* alpha-cristobalite GeO2 in P41212: r2SCAN50+SOC theoretical minimum direct band gap 9.524 eV; vs expt.: GeO2 (rutile, P42/mnm): band gap = 4.68 eV (10 K, optical absorption)
* Ag5H4F in R-3m: HISS theoretical minimum direct band gap 1.133 eV
* C2H8N2 in P21/c, at p = 2 GPa: DFT-LDA theoretical minimum direct band gap 4.368 eV
* HfS in I41md: HSEsol theoretical minimum direct band gap 0.414 eV
* dolomite-type MgSrC2O6, (0001) in-plane biaxial strain of +2%: HISS+SOC theoretical minimum direct band gap 8.252 eV
* BiYK2Te4 in P2/m: GGA-PBEsol theoretical minimum direct band gap 1.611 eV
* LiLa2AuO2Te2 in P-4m2, on the lattice of LiLa2AuO2Se2: GW (G₀W₀@HSE06) theoretical minimum direct band gap 2.464 eV
* C2H6Cd in P21/c: r2SCAN+D4+SOC theoretical minimum direct band gap 4.226 eV
* ordered Mg0.5Zn0.5S0.5Se0.5 in R3m, (10-10) in-plane biaxial strain of -2.4%: HSE theoretical minimum direct band gap 3.042 eV
* In2ZnSiO6 in R3: HISS theoretical minimum direct band gap 4.855 eV
* GeGaSbSe in P3m1: HSE06+D3(BJ) theoretical minimum direct band gap 0.466 eV, mh* (harmonic average over directions) 0.156 m₀
* MgHgGe2As4 in I-4, +1.2% uniaxial strain along [001]: SCAN (remark: doubtful: the gap is so narrow that the bands may be crossed or inverted) theoretical minimum direct band gap 0.104 eV
* Sc2KF7 in Cmmm: HSE theoretical minimum direct band gap 8.387 eV
* B4NP2As in Pmm2: HSE theoretical minimum direct band gap 1.047 eV
* ordered PtGeTe0.5Se0.5 in P21, uniaxial strain ε = +2% along [010]: evGW0@r2SCAN theoretical minimum direct band gap 1.396 eV
* MgAlAsSe in R3m: HSE theoretical minimum direct band gap 2.702 eV